First-principles data

Compound  Symmetry  Functional  Result  experimental value
Co4Rh  I4/m  PBEsol+DMFT  Sommerfeld coefficient γ 53.85 mJ/(mol K²)  -
C16H24Mn2N2O10  P-1  r²SCAN+rVV10  lattice vibrational entropy at 50 K 70 J/(mol K); lattice vibrational entropy at 100 K 200 J/(mol K); lattice vibrational entropy at 200 K 427 J/(mol K); lattice vibrational entropy at 298 K 616 J/(mol K); lattice vibrational entropy at 600 K 1091 J/(mol K); lattice vibrational entropy at 1000 K 1571 J/(mol K)  -
ThGa2  I41/amd  r²SCAN  convex hull distance ΔE_hull 0.0 meV per atom; E_coh 4.61 eV atom⁻¹; DOS at the Fermi level 0.13 per eV per atom; unrenormalized Sommerfeld coefficient γ_0 0.93 mJ/(mol K²); density ρ 9.27 g cm⁻³; spin-orbit-corrected formation energy per atom -0.747 eV atom⁻¹  formation enthalpy = -165.3 kJ/mol (298.15 K, high-temperature gallium solution calorimetry)
Mg6PtZn  I4/mmm  r²SCAN  convex hull distance ΔE_hull 65 meV per atom; E_coh 2.45 eV atom⁻¹; DOS at the Fermi level 0.28 per eV per atom; unrenormalized Sommerfeld coefficient γ_0 5.36 mJ/(mol K²); density ρ 4.42 g cm⁻³; spin-orbit-corrected formation energy per atom -0.266 eV atom⁻¹  -
O13P4Y2  C2221  r²SCAN  isochoric heat capacity C_V at T = 50 K 51 J/(mol K); isochoric heat capacity C_V at T = 100 K 129 J/(mol K); isochoric heat capacity C_V at T = 200 K 236 J/(mol K); isochoric heat capacity C_V at T = 298 K 302 J/(mol K); isochoric heat capacity C_V at T = 600 K 403 J/(mol K); isochoric heat capacity C_V at T = 1000 K 445 J/(mol K)  -
C3Lu2N6  C2/m  GGA-PBEsol  frequency of the lowest Γ-point optical mode (negative values denote imaginary frequencies) 81.97 1/cm; average electronic part of the relative permittivity 4.798; direction-averaged CLTE at 300 K 8.252 ×10⁻⁶ K⁻¹; average Grüneisen parameter at 300 K 1.096; C_P(T = 300 K) 182.3 J/(mol K); absolute entropy at 298.15 K 193.6 J/(mol K)  -
Ag2La3Pt7  R-3m  r²SCAN  convex hull distance ΔE_hull 60 meV per atom; E_coh 5.67 eV atom⁻¹; DOS at the Fermi level 0.56 per eV per atom; unrenormalized Sommerfeld coefficient γ_0 15.7 mJ/(mol K²); density ρ 14.01 g cm⁻³; spin-orbit-corrected formation energy per atom -0.868 eV atom⁻¹  -
LaPdPt2Si2  P-3m1  r²SCAN  convex hull distance ΔE_hull 64 meV per atom; E_coh 5.81 eV atom⁻¹; DOS at the Fermi level 0.38 per eV per atom; unrenormalized Sommerfeld coefficient γ_0 5.34 mJ/(mol K²); density ρ 10.58 g cm⁻³; spin-orbit-corrected formation energy per atom -1.006 eV atom⁻¹  -